compound & space group & method & volume [Å³ per atom] & expt. \\
\hline
NaMgBiI6 & P312 & SevenNet-l3i5+D3(BJ) (machine-learned potential) & 38 & - \\
(NH4)2MoCl6 & C2/m & r2SCAN+U+rVV10 & 14 & - \\
NaAgHgCl4 & Imma & r2SCAN+rVV10 & 23 & - \\
Li$_2$S·5H$_2$O & Cmcm & r2SCAN+rVV10 & 8 & - \\
Ga$_8$RuSc$_2$ & P4/mmm & DFT (r2SCAN) & 17 & - \\
In$_3$NiPd$_{12}$ & P4/mmm & DFT (r2SCAN) & 16 & - \\
BiIn$_2$Te$_3$ & Immm & r2SCAN+rVV10 & 31 & - \\
CaGa$_2$Sn$_2$Sr & P6$_3$/mmc & DFT (r2SCAN) & 27 & - \\
DyCuPb & P42/mmc & PET-OMat-S (machine-learned potential) & 25 & - \\
NdPdTl & P-62m & DFT (r2SCAN) & 24 & volume = 22.92 Å³/atom (diffraction) \\
Cl$_7$K$_2$RbSn$_2$ & Imm2 & r2SCAN+rVV10 & 33 & - \\
AlCu & P4mm & DFT (r2SCAN) & 13 & AlCu (C2/m): volume = 14.03 Å³/atom (diffraction) \\